Simulation summary

kurgantaite SrCaB5O9Cl·H2O | r2SCAN | magnitude of C_Q(Ca): 1.56 MHz | highest zero-field quadrupole resonance frequency of the Ca nuclei: 0.324 MHz | V_zz(Cl): 2.55 ×10²¹ V/m² | quadrupole asymmetry parameter for chlorine: 0.96 | magnitude of C_Q(Cl): 5.05 MHz | highest zero-field quadrupole resonance frequency of the Cl nuclei: 2.88 MHz
LaPdAgIn (#160) | r2SCAN | magnitude of C_Q(Pd): 227 MHz | highest zero-field quadrupole resonance frequency of the Pd nuclei: 68.0 MHz | V_zz(Ag): 4.29 ×10²¹ V/m² | quadrupole asymmetry parameter for silver: 0.00 | V_zz(In): 13.1 ×10²¹ V/m² | quadrupole asymmetry parameter for indium: 0.00
Cs5Am2S4ICl8 (Immm) | r2SCAN+rVV10 | magnitude of C_Q(I): 38.5 MHz | highest zero-field quadrupole resonance frequency of the I nuclei: 10.2 MHz
Ba2GaMoO6 (#139) | r2SCAN+U | magnitude of C_Q(Ga): 18.4 MHz | highest zero-field quadrupole resonance frequency of the Ga nuclei: 9.22 MHz | V_zz(Mo): 3.97 ×10²¹ V/m² | quadrupole asymmetry parameter for molybdenum: 0.00 | magnitude of C_Q(Mo): 2.11 MHz | highest zero-field quadrupole resonance frequency of the Mo nuclei: 0.633 MHz
K4CuNi3F12 (#139) | r2SCAN+U | magnitude of C_Q(Cu): 160 MHz | highest zero-field quadrupole resonance frequency of the Cu nuclei: 79.9 MHz
CaMg4Ga (Pmma) | r2SCAN | magnitude of C_Q(Ga): 18.4 MHz | highest zero-field quadrupole resonance frequency of the Ga nuclei: 9.19 MHz
Sc5GaAl2 (#140) | r2SCAN | magnitude of C_Q(Al): 5.48 MHz | highest zero-field quadrupole resonance frequency of the Al nuclei: 1.57 MHz
double perovskite Sr2NiTeO6 (#12) | r2SCAN+U | magnitude of C_Q(Ni): 1.70 MHz | highest zero-field quadrupole resonance frequency of the Ni nuclei: 0.857 MHz | V_zz(Te): 0.51 ×10²¹ V/m² | quadrupole asymmetry parameter for tellurium: 0.56
Cs3K2TcO6 (#12) | r2SCAN | magnitude of C_Q(Tc): 7.00 MHz | highest zero-field quadrupole resonance frequency of the Tc nuclei: 1.16 MHz
CsGeB3O7 (#33) | r2SCAN | magnitude of C_Q(Ge): 28.2 MHz | highest zero-field quadrupole resonance frequency of the Ge nuclei: 4.48 MHz
NiN2Se2 (#12) | r2SCAN+rVV10 | magnitude of C_Q(N): 5.65 MHz | highest zero-field quadrupole resonance frequency of the N nuclei: 4.25 MHz | V_zz(Se): -3.67 ×10²¹ V/m² | quadrupole asymmetry parameter for selenium: 0.03
Ca2Pt3ZnAl4 (#115) | r2SCAN | magnitude of C_Q(Zn): 1.04 MHz | highest zero-field quadrupole resonance frequency of the Zn nuclei: 0.313 MHz
Ag3RuI2Cl6 (#12) | r2SCAN+rVV10 | magnitude of C_Q(I): 540 MHz | highest zero-field quadrupole resonance frequency of the I nuclei: 147 MHz
ordered Mg0.5Zn0.5Al2 (#47) | r2SCAN | magnitude of C_Q(Zn): 5.33 MHz | highest zero-field quadrupole resonance frequency of the Zn nuclei: 1.45 MHz
Cu2GeO3 (#44) | r2SCAN | magnitude of C_Q(Ge): 24.4 MHz | highest zero-field quadrupole resonance frequency of the Ge nuclei: 3.81 MHz
RbMnPuBr6 (P-31c) | r2SCAN+U | magnitude of C_Q(Mn): 2.56 MHz | highest zero-field quadrupole resonance frequency of the Mn nuclei: 0.730 MHz | V_zz(Br): -11.4 ×10²¹ V/m² | quadrupole asymmetry parameter for bromine: 0.40 | magnitude of C_Q(Br): 84.9 MHz | highest zero-field quadrupole resonance frequency of the Br nuclei: 43.6 MHz
tetragonal perovskite potassium niobate | r2SCAN | magnitude of C_Q(Nb): 44.3 MHz | highest zero-field quadrupole resonance frequency of the Nb nuclei: 7.39 MHz; vs observed: KNbO3 (Amm2): quadrupole coupling = 23.1 MHz (for Nb, for ⁹³Nb)
Gd2Cu2O2SeS (#99) | r2SCAN | magnitude of C_Q(S): 3.29 MHz | highest zero-field quadrupole resonance frequency of the S nuclei: 1.65 MHz
Ti2CuN (#63) | r2SCAN | magnitude of C_Q(N): 0.034 MHz | highest zero-field quadrupole resonance frequency of the N nuclei: 0.027 MHz
SrMnFeAs2 (I-4m2) | r2SCAN | magnitude of C_Q(Mn): 27.7 MHz | highest zero-field quadrupole resonance frequency of the Mn nuclei: 8.30 MHz | V_zz(Fe): 7.59 ×10²¹ V/m² | quadrupole asymmetry parameter for iron: 0.42 | V_zz(As): -5.14 ×10²¹ V/m² | quadrupole asymmetry parameter for arsenic: 0.83
Ba4Rh2CuZn (#187) | r2SCAN+rVV10 | magnitude of C_Q(Zn): 24.8 MHz | highest zero-field quadrupole resonance frequency of the Zn nuclei: 7.45 MHz
CsRbGd2S4 (P-6m2) | r2SCAN+rVV10 | magnitude of C_Q(Rb): 22.1 MHz | highest zero-field quadrupole resonance frequency of the Rb nuclei: 11.0 MHz | V_zz(Gd): 5.20 ×10²¹ V/m² | quadrupole asymmetry parameter for gadolinium: 0.01 | magnitude of C_Q(Gd): 160 MHz | highest zero-field quadrupole resonance frequency of the Gd nuclei: 79.8 MHz
Na2MgZrS4 (P2/m) | r2SCAN | magnitude of C_Q(Zr): 23.4 MHz | highest zero-field quadrupole resonance frequency of the Zr nuclei: 7.02 MHz
Nb3N2 (#167) | r2SCAN | magnitude of C_Q(N): 0.070 MHz | highest zero-field quadrupole resonance frequency of the N nuclei: 0.053 MHz
KCaPu2Br8 (P2/m) | r2SCAN+U | magnitude of C_Q(Ca): 1.87 MHz | highest zero-field quadrupole resonance frequency of the Ca nuclei: 0.400 MHz
NpHO (#166) | r2SCAN | magnitude of C_Q(H): 0.0091 MHz | highest zero-field quadrupole resonance frequency of the H nuclei: 0.0084 MHz
BaIrO2 (#63) | r2SCAN | magnitude of C_Q(O): 5.32 MHz | highest zero-field quadrupole resonance frequency of the O nuclei: 1.58 MHz
BaInNpO6 (#163) | r2SCAN | magnitude of C_Q(O): 1.77 MHz | highest zero-field quadrupole resonance frequency of the O nuclei: 0.478 MHz
CrV2O6 (#136) | r2SCAN+U | magnitude of C_Q(V): 4.80 MHz | highest zero-field quadrupole resonance frequency of the V nuclei: 1.00 MHz
KGaH3BP2O10 (#15) | r2SCAN | magnitude of C_Q(Ga): 12.8 MHz | highest zero-field quadrupole resonance frequency of the Ga nuclei: 6.54 MHz | V_zz(B): -0.196 ×10²¹ V/m² | quadrupole asymmetry parameter for boron: 0.45 | magnitude of C_Q(B): 0.192 MHz | highest zero-field quadrupole resonance frequency of the B nuclei: 0.099 MHz
SrHCl3 (#14) | r2SCAN | magnitude of C_Q(H): 0.099 MHz | highest zero-field quadrupole resonance frequency of the H nuclei: 0.075 MHz
YBiRuO6 (#163) | r2SCAN | magnitude of C_Q(O): 5.13 MHz | highest zero-field quadrupole resonance frequency of the O nuclei: 1.46 MHz